Calculated properties

## Ge (001) with a LaSi overlayer
r2SCAN with HSE06 band edges results
electron barrier: 0.387 eV
hole barrier: 0.266 eV

## Ca$_{2}$NiSn$_{3}$ [Cm]
r²SCAN results
field gradient Vzz (Ni): 0.50 ×10²¹ V/m²
field gradient's asymmetry (Ni): 0.60
quadrupole coupling size (Ni): 1.96 MHz
highest NQR line (Ni): 1.04 MHz

## Ga$_{2}$Hf$_{3}$Ni$_{4}$Sb$_{2}$Zr [C2], ε_[001] = -2.4%, uniaxial
r²SCAN results
energy relative to the unstrained cell: 7.718 meV/atom
uniaxial stress, positive in tension: -5.841 GPa

## SnTe$_{5}$(01$\bar{1}$1) surface [P$\bar{3}$m1]
r2SCAN+rVV10 results
surface energy: 0.38 J/m²

## GaInP$_{2}$S$_{8}$ [P222]
r2SCAN+rVV10 results
distance to the next valence band: 0.36 eV

## cubic FOY [F$\bar{4}$3m], n-type conduction
HSE06 + SOC results
highest power factor over relaxation time (300 K): 17 ×10¹⁰ W/(m K² s)
highest power factor over relaxation time (600 K): 44 ×10¹⁰ W/(m K² s)
highest power factor over relaxation time (900 K): 64 ×10¹⁰ W/(m K² s)

## C14 Laves phase Cr$_{2}$Ti
PBE+D3 results
bulk modulus: 211 GPa
experiment: bulk modulus 159 GPa (C14)

## Cd$_{4}$HgS$_{3}$Se$_{2}$(100) surface [Imm2], film thickness 8.4 Å
TM results
surface electron affinity: 4.34 eV

## AlGa$_{3}$N$_{2}$Sb$_{2}$ [Cm]
DFT-LDA results
volume: 19.1 Å³ per atom

## Al$_{3}$LaMn [R$\bar{3}$m], $\mathrm{Co_{Mn}}$ center, site fraction 1/7
SCAN+rVV10 results
remark: doubtful: it includes the strain energy of another functional's geometry
substitution energy: -0.89 eV

## AgNa$_{3}$O$_{2}$ [Ibam], n-type conduction
HSE06 + SOC results
highest power factor over relaxation time (300 K): 3.4 ×10¹⁰ W/(m K² s)
highest power factor over relaxation time (600 K): 9.6 ×10¹⁰ W/(m K² s)
highest power factor over relaxation time (900 K): 17 ×10¹⁰ W/(m K² s)

## CuC6F5 [Cmcm]
optPBE-vdW results
mean electron mass: 1.59 electron masses

## Bi$_{2}$P$_{2}$Pd$_{7}$Sn [I4/mmm]
r²SCAN results
width of hyperbolic range: 0.00 eV
mean interband ε2 from 800 to 2500 nm: 44

## HfK$_{3}$Se$_{8}$Y$_{3}$ [R$\bar{3}$m]
r2SCAN+rVV10 results
field gradient Vzz (K): -1.65 ×10²¹ V/m²
field gradient's asymmetry (K): 0.21
quadrupole coupling size (K): 2.40 MHz
highest NQR line (K): 1.21 MHz
field gradient Vzz (Y): 1.72 ×10²¹ V/m²
field gradient's asymmetry (Y): 0.27

## Ce$_{2}$N$_{3}$Sr [P6$_{3}$/mmc]
r²SCAN results
volume: 17.0 Å³ per atom

## CrSiTe$_{3}$ [R$\bar{3}$]
r2SCAN + SOC results
spin magnetisation: 0.25 T
experiment: saturation moment per atom 0.572 μB (single crystal, 2 K, SQUID magnetometry)

## Au$_{2}$Hf$_{3}$In$_{3}$ [P$\bar{6}$2m]
r²SCAN results
interband ε2 (3 eV): 15
interband ε2 (5 eV): 9.5

## PRe$_{2}$ [Pnma]
r²SCAN results
states at the Fermi level per eV per atom of its element (Re 5d): 0.55
states at the Fermi level per eV per atom of its element (P 3p): 0.079

## B$_{2}$Cu$_{2}$O$_{6}$Sr [I$\bar{4}$2m]
r2SCAN and HSE06 results
elastic constant (C11): 243 GPa
elastic constant (C12): 84.2 GPa
elastic constant (C13): 38.6 GPa
elastic constant (C33): 65.9 GPa
elastic constant (C44): 7.2 GPa
elastic constant (C66): 94.7 GPa
experiment: C11 258 GPa (tetragonal, low temperature)

## Co$_{3}$Ga$_{4}$Mn [P4/mmm]
GGA-PBEsol results
mean spin polarisation of a current that phonons alone scatter: 40 %
largest spin polarisation along any direction of a current that phonons alone scatter: 43 %
size of the mean spin polarisation of a current that phonons alone scatter: 40 %
phonon-limited resistivity at 300 K along the best direction: 9.61 μΩ cm

## AsHgS$_{3}$Tl [Cmce]
r2SCAN+rVV10 shifted to the HSE06 gap results
calculated onset above band gap: 0.42 eV
onset of direct absorption at 10 per μm: 2.98 eV
direct absorption at 589 nm: 0.00 per μm
efficiency of an ideal solar cell 0.5 μm thick by direct absorption: 10.2 %

## C$_{2}$NbY [Pnma]
r²SCAN results
states at the Fermi level: 0.26 per eV per atom

## Au$_{2}$Mg [C2/m]
r²SCAN results
reflectance (450 nm): 72 %
reflectance (550 nm): 76 %
reflectance (633 nm): 75 %
reflectance (650 nm): 76 %

## SrPdTeO6 [P312]
HSE results
calculated band gap: 3.46 eV